| Element | First ionization energy (eV) |
|---|---|
| yttrium | 6.22 |
| zirconium | 6.63 |
| niobium | 6.76 |
| molybdenum | 7.09 |
| technetium | 7.12 |
| ruthenium | 7.36 |